DFT results

- C18H14N2O5 (Cmc21): HSE06 calculated energy band gap 3.48 eV
- Zr13Fe2 (P-1): r²SCAN modulus of rigidity 35.5 GPa, modulus of elasticity 94.4 GPa, Poisson's ratio 0.33, calculated density 6.67 g/cm³, incompressibility K 92.0 GPa, universal anisotropy 0.16
- Ag2 Cd1 S1 Se3 Sn1 (Cm), Ag vacancy, at the chemical potential limit most favorable to the defect: r2SCAN+rVV10 with HSE06 band edges defect formation energy E^f for a mid-gap Fermi level 0.45 eV
- Zn3SeTeS (Cc): LDA (remark: doubtful) direction-averaged hole mass mh (harmonic mean) 0.226 m_e
- Rb2 Sn2 Sr1 Te4 (C2/m): r2SCAN+rVV10 energy above the convex hull 7 meV atom⁻¹, crystal binding energy relative to isolated atoms 3.32 eV/atom, calculated density 4.91 g/cm³, DFT+SOC formation energy -1.027 eV/atom
- Au2 Pd2 Sc3 (C2/m): r²SCAN n(Sc 3d) per atom summed over filled states 1.8, normalized first moment of the occupied Sc 3d projected density of states about EF -2.35 eV, n(Pd 4d) per atom summed over filled states 9.3, normalized first moment of the occupied Pd 4d projected density of states about EF -3.14 eV, n(Au 5d) per atom summed over filled states 9.6, normalized first moment of the occupied Au 5d projected density of states about EF -5.28 eV
- Ba3 O7 Pd2 (I4/mmm): r²SCAN color coordinate L* 57, CIE a* 0.00, b* value 21, C* value in CIELAB color space 21
- Bi1 La2 O5 (P21/c): HSE06+SOC Seebeck coeff. (intrinsic, 3rd most conductive direction, 300 K) 72 uV/K, Seebeck coeff. (intrinsic, 3rd most conductive direction, 600 K) 94 uV/K, Seebeck coeff. (intrinsic, 3rd most conductive direction, 900 K) 100 uV/K
- LaSc5Al4 (P4/mmm): r²SCAN modulus of rigidity 41.3 GPa, modulus of elasticity 102 GPa, Poisson's ratio 0.23, calculated density 3.65 g/cm³, incompressibility K 63.0 GPa, universal anisotropy 2.3
- C8H4F3N (P21/c): r2SCAN+rVV10 calculated Eg^dir 3.99 eV
- Al1 Cr1 O4 Zn1 (Imma): r2SCAN+U net magnetization 0.00 μB per atom
- B1 Ho4 S3 (Cmmm): r²SCAN modulus of rigidity 67 GPa, modulus of elasticity 163 GPa
- Br8 Cs1 Sn2 V1 (P-1): r2SCAN+U+rVV10 shifted to the HSE06 gap refractive index in the long-wavelength limit 2.09, high-frequency dielectric constant 4.37, refractive index at 589 nm 2.29, double refraction at long wavelengths 0.114, birefringence at 589 nm 0.365, direct optical absorption onset E_onset at 1 μm⁻¹ 2.02 eV
- SrTl(110)/AlInN2(100) [wurtzite (11-20)] Schottky contact: r2SCAN+rVV10 with HSE06 band edges (remark: this method failed a lab check: a barrier's change between two metals on one substrate) Ec − EF at the interface 1.08 eV, EF − Ev at the interface 1.43 eV
- defect chalcopyrite mercury gallium selenide (I-4), geometry from r2SCAN plus rVV10 nonlocal correlation: G₀W₀@PBE calculated energy band gap 1.90 eV [lab value: band gap 1.95 eV (single crystal, photoelectric measurements)]
- ruthenium monosilicide (RuSi) (Fm-3m): r²SCAN calculated energy band gap 0.00 eV [lab value: RuSi (P213): band gap 0.31 eV (activated resistivity)]
- Al3 Nb2 V1 (C2/m): r²SCAN cell volume per atom 15.8 Å³ per atom
- La6 Sb1 Sn1 (P4/mmm): r²SCAN average Bader charge of La 0.61 e, average Bader charge of Sn -1.87 e, average Bader charge of Sb -1.79 e
- rocksalt germanium telluride: r2SCAN+rVV10 density of states at the Fermi energy including spin-orbit interaction 0.002 per eV per atom
- Ga1 Nb1 Rh1 Ru1 (F-43m): r²SCAN net magnetization 0.22 μB per atom
- S6 Te1 Ti2 (C2/m): r2SCAN+rVV10 cell volume per atom 21.6 Å³ per atom
- USiPO (Pmc21): r²SCAN energy above the convex hull 436 meV atom⁻¹, crystal binding energy relative to isolated atoms 5.46 eV/atom, calculated density 6.74 g/cm³, DFT+SOC formation energy -1.355 eV/atom
- La2YB10O19 (C2): PBEsol wavenumber ν̃ of the most intense IR line 947 cm^-1, IIR of the strongest band 3957 km/mol, total integrated IR intensity 31341 km/mol, highest infrared-active longitudinal optical mode frequency 1472 cm^-1
- Co3 Rh1 Ti4 (P4/mmm): MACE-MPA-0 (machine-learned potential) elastic stiffness constant C44 49.14 GPa, ν (Hill average) 0.409, speed of sound (longitudinal, polycrystalline) 5.385 km/s, transverse wave speed cT in a polycrystalline solid 2.109 km/s, Debye characteristic temperature from elastic data 297.5 K
- HgCdSeS (R3m): r2SCAN+rVV10 (remark: without LO-TO splitting) highest phonon wavenumber at q = 0 (without LO–TO splitting) 252 cm^-1
- ordered Sn0.25Si0.125Ge0.625 (Cm), (001) in-plane biaxial strain of +1%: HSE06 calculated minimum direct band gap 0.367 eV, energy relative to the unstrained structure 2.192 meV atom⁻¹, ⟨σ∥⟩ (tension positive) 1.412 GPa
- BaTi4Se8 (R-3m): r2SCAN+rVV10 plasma frequency 1.73 eV, √⟨v_F²⟩ 2.28 ×10⁵ m/s, ρλ 41.3 ×10⁻¹⁶ Ω m², ωp,min 0.36 eV, plasma frequency along the direction where it is highest 2.11 eV, resistivity × MFP along the best axis 28.1 ×10⁻¹⁶ Ω m²
- Fe1 Zn1 (Pmma): r²SCAN R(450 nm) 51 %, R(550 nm) 58 %, R(633 nm) 57 %, R(650 nm) 55 %
- As4 Au3 La2 Pd1 (P-4m2): r²SCAN R(450 nm) 50 %, R(550 nm) 52 %, R(633 nm) 52 %, R(650 nm) 52 %
- K2Se2O7 (C2/c): r²SCAN average on-site IFC (K) 36 N/m, average on-site IFC (Se) 929 N/m, average on-site IFC (O) 266 N/m
- Ca1 Se8 Zr4 (R-3m): r2SCAN+rVV10 R(450 nm) 26 %, R(550 nm) 40 %, R(633 nm) 32 %, R(650 nm) 31 %
- GeSiS4 (I-4): r²SCAN a-axis lattice constant 5.608 angstrom, unit-cell parameter c 8.848 angstrom, calculated density 2.733 g/cm³, mean nearest-neighbour distance 2.148 angstrom